## Cu3Sn (P63/mmc)
DFT-PBEsol results
volume: 13.9 Å^3/atom
experiment: Cu3Sn (Cmcm): volume 14.29 Å³/atom (293 K, diffraction)

## monoclinic K3YAc2Te6 (C2/m)
r²SCAN+rVV10 results
ΔE_hull: 11 meV atom⁻¹
cohesive energy: 4.20 eV/atom
mass per unit volume: 5.08 g/cc
DFT+SOC formation energy: -1.710 eV/atom

## Ca5Ge3 contact to Si(110)
DFT-r2SCAN results
areal energy density of the interface: 0.523 J m-2

## I4/mmm In(110) deposited on F-43m BP(110)
r²SCAN+rVV10 with HSE06 band edges results
remark: this method failed a lab check: a barrier's change between two metals on one substrate
Schottky barrier Φn: 1.35 eV
Schottky barrier Φp: 0.603 eV

## C7H24NNaO5S2 (P-1)
r²SCAN+rVV10 results
mean net atomic charge of Na from Bader analysis: 0.89 e
mean net atomic charge of C from Bader analysis: 0.11 e
mean net atomic charge of O from Bader analysis: -1.25 e
mean net atomic charge of N from Bader analysis: -1.21 e
mean net atomic charge of H from Bader analysis: 0.26 e
mean net atomic charge of S from Bader analysis: -0.29 e

## monoclinic La2ScInO6 (P21/c), electrons
r²SCAN + SOC results
Seebeck coefficient at 600 K and a carrier concentration of 1e+18 cm⁻³: -756 uV/K
Seebeck coefficient at 600 K and a carrier concentration of 1e+19 cm⁻³: -558 uV/K
Seebeck coefficient at 600 K and a carrier concentration of 1e+20 cm⁻³: -362 uV/K
Seebeck coefficient at 600 K and a carrier concentration of 1e+21 cm⁻³: -179 uV/K

## orthorhombic Sc2NiIn2Sn4 (Cmmm), (110) slab, t_film = 12.4 Å
DFT (LDA) results
remark: doubtful: it includes the strain energy of another functional's geometry
surface energy σ: 1.08 J m-2

## UOSe (P4/nmm)
DFT-r2SCAN results
U-site μ_spin magnitude (incl. SOC): 1.62 Bohr magnetons
total spin mag. moment incl. SO coupling: 1.88 μB per formula unit

## ZrAu5Ag2 (I4/mmm)
EAM (force field) results
incompressibility: 124 GPa

## hexagonal AcRh3Sn2 (P6/mmm)
DFT-r2SCAN results
ρλ product along the least favorable axis: 43.1 ×10⁻¹⁶ Ω m²

## orthorhombic Zr6MnAu (Cmmm)
WC results
remark: doubtful: it includes the strain energy of another functional's geometry
relative energy E_rel (reference: I4/mmm ordering): -48.26 meV atom⁻¹

## orthorhombic ZrNbFe (Amm2)
DFT-r2SCAN results
elastic constant C44: 55.8 GPa
elastic constant C55: 32.6 GPa
elastic constant C66: 43.8 GPa

## TiGeO4 (Cmmm)
DFT-HSE06 results
calculated minimum vertical gap between the valence and conduction bands: 2.90 eV
calculated Eg^SOC: 2.90 eV

## cubic BaTaS3 (Pm-3m)
DFT-r2SCAN results
abs. cross section per particle volume (small sphere in water, 400–700 nm): 5.5 μm²/μm³
abs. cross section per particle volume (small sphere in water, 700–1350 nm): 22 μm²/μm³

## monoclinic La2RuAuIn (P21/m)
DFT-r2SCAN results
number of 5d electrons per lanthanum atom in filled states: 2.1
normalized first moment of the occupied La 5d projected density of states about EF: -2.19 eV
number of 4f electrons per lanthanum atom in filled states: 0.2
normalized first moment of the occupied La 4f projected density of states about EF: -1.61 eV
number of 4d electrons per ruthenium atom in filled states: 7.4
normalized first moment of the occupied Ru 4d projected density of states about EF: -1.91 eV

## normal spinel Mg2SnO4
DFT-r2SCAN results
mass per unit volume: 4.88 g/cc
energy relative to competing phases: 37 meV atom⁻¹
cohesive energy: 5.05 eV/atom
experiment: density 4.74 g/cm³

## Rb5LiO2Te (P4/mmm), Rb vacancy, site 1a at 0 0 0
r²SCAN+rVV10 with HSE06 band edges results
remark: further charges may be stable
zero-phonon line for electron capture in charge state 0: 1.32 eV
relaxation energy E_rel (electron capture, initial charge 0): 0.45 eV
avg. phonon energy (e⁻ capture at q = 0): 35 meV
lower limit on the Huang–Rhys factor for electron capture by a center of charge 0: 13.0
classical barrier for nonradiative electron capture in the 0 charge state: 0.41 eV
PL band maximum ħω_max for radiative capture of a CBM electron in charge state 0: 0.86 eV

## tetragonal VTl2F4 (I4/mmm), +2.4% (001) biaxial strain
PET-OMat-S (machine-learned potential) results
lowest optical-branch frequency at the BZ center (negative for an imaginary mode): 28.38 cm-1

## orthorhombic Sr2CuGe3 (Fmmm)
DFT-r2SCAN results
density of states at the Fermi energy: 0.13 per eV per atom

## monoclinic FeRe2O8 (C2/m)
r²SCAN+U+rVV10 results
magnetic moment per atom: 0.36 Bohr magnetons per atom

## Ag2CdSnTe2Se2 (Fmm2)
r²SCAN + SOC results
remark: The undoped crystal's own electrons and holes change the coefficient by 10 μV/K or more up to 10¹⁹ per cm³ at 300 K, up to 10²⁰ at 600 K and up to 10²⁰ at 900 K, and the second set's often at heavier doping and lower temperature too. Those values, of which some even have their sign reversed, hang on the gap, and on giving electrons and holes the same relaxation time. r2SCAN usually makes a gap too narrow. HSE06 gives these bands a gap of 0.35 eV
intrinsic Seebeck coefficient along the a axis at 300 K: 25 uV/K
intrinsic Seebeck coefficient along the a axis at 600 K: 54 uV/K
intrinsic Seebeck coefficient along the a axis at 900 K: 65 uV/K
Sb (undoped, 300 K): -113 uV/K
Sb (undoped, 600 K): -140 uV/K
Sb (undoped, 900 K): -162 uV/K

## orthorhombic Yb2Cu2Al (Immm)
DFT-r2SCAN results
mean net atomic charge of Yb from Bader analysis: 1.24 e
mean net atomic charge of Cu from Bader analysis: -1.26 e
mean net atomic charge of Al from Bader analysis: 0.03 e

## orthorhombic perovskite NaNiF3
r²SCAN+U results
splitting between the top valence band and the next same-spin band: 0.00 eV

## Hf2TiRh3 (P-3m1)
DFT-r2SCAN results
Vzz(Hf): 0.43 ×10²¹ V/m²
electric field gradient asymmetry η at the hafnium nucleus: 0.00
magnitude of e²qQ/h at the Hf site: 35.4 MHz
highest Hf NQR frequency: 7.58 MHz
Vzz(Ti): -0.03 ×10²¹ V/m²

## NiGeTeO6 (P312)
r²SCAN+U results
incompressibility: 160 GPa

## Ta3Nb3Te8 (P-6)
DFT-r2SCAN results
product of bulk resistivity and electron mean free path: 43.6 10⁻¹⁶ Ω m²
ρ0λ along the optimal transport axis: 15.8 10⁻¹⁶ Ω m²
ρλ along the worst axis: 359.9 10⁻¹⁶ Ω m²
current spin polarization (I_maj − I_min)/(I_maj + I_min): 0.00 %

## monoclinic Mn2V3O8 (C2/m)
DFT-HSE06 results
magnetic moment per atom: 0.00 Bohr magnetons per atom

## ScAl4P5 (I-4)
DFT-r2SCAN results
static dielectric constant: 10.3

## rhombohedral CsScHf3Zr8N16 (R-3m)
DFT-r2SCAN results
E_f: -1.73 eV/atom

## cubic MgZn4Bi (F-43m)
DFT-r2SCAN results
unscreened Drude ħω_p: 7.48 eV
lowest plasmon energy ħω_pl: 12.35 eV
−ε1/ε2 at 633 nm: 1.4
fraction of incident sunlight absorbed by an opaque specimen: 15 %
daylight transmission at 10 nm thickness: 11 %
average interband dielectric loss factor ε″ over the 800–2500 nm band: 101

## tetragonal Y3Ag2 (I4/mmm)
DFT-r2SCAN results
distance between the nearest yttrium and silver atoms: 3.13 Å

## triclinic CoPuO4(OH)2 (P-1)
r²SCAN+U results
electron effective mass m*: 3.80 mₑ